Calculations on K2AgBi (#194) with r²SCAN+rVV10 yield an atomic volume of 34 Å³/atom. In experiments on K2AgBi (C2221), the volume is 35.01 Å³/atom (diffraction).
Calculations on ordered Sc0.5Al0.5N (#115) (under biaxial strain of +0.75% in the (100) plane) with DFT (PBEsol) yield an atomic volume of 12 Å³/atom.
Calculations on TaNi6Al (#194) with r²SCAN+rVV10 yield an atomic volume of 11 Å³/atom.
Calculations on Ga2(NH2)Cl4 (P1) with r²SCAN+D4 yield an atomic volume of 20 Å³/atom.
Calculations on Li3Bi2O2F5 (Cmc21) with r2SCAN meta-GGA yield an atomic volume of 13 Å³/atom.
Calculations on MgCd2Zn3O6 (Cm) (at 10 GPa) with r2SCAN meta-GGA yield an atomic volume of 12 Å³/atom.
Calculations on IrCu2Al3 (#123) with DFT (PBEsol) yield an atomic volume of 13 Å³/atom.
With r2SCAN meta-GGA, we obtain for Mn4CrS5 (#36) an atomic volume of 21 Å³/atom.
With r2SCAN meta-GGA, we obtain for CaNi2Be2 (#139) an atomic volume of 14 Å³/atom.
Calculations on CaMgAl4 (#216) with r2SCAN meta-GGA yield an atomic volume of 20 Å³/atom.
With r2SCAN meta-GGA, we obtain for PdCo2Si6 (P-3m1) an atomic volume of 14 Å³/atom.
Calculations on KBa2MnTe4Br (I4/mcm) with DFT (PBE) yield an atomic volume of 38 Å³/atom.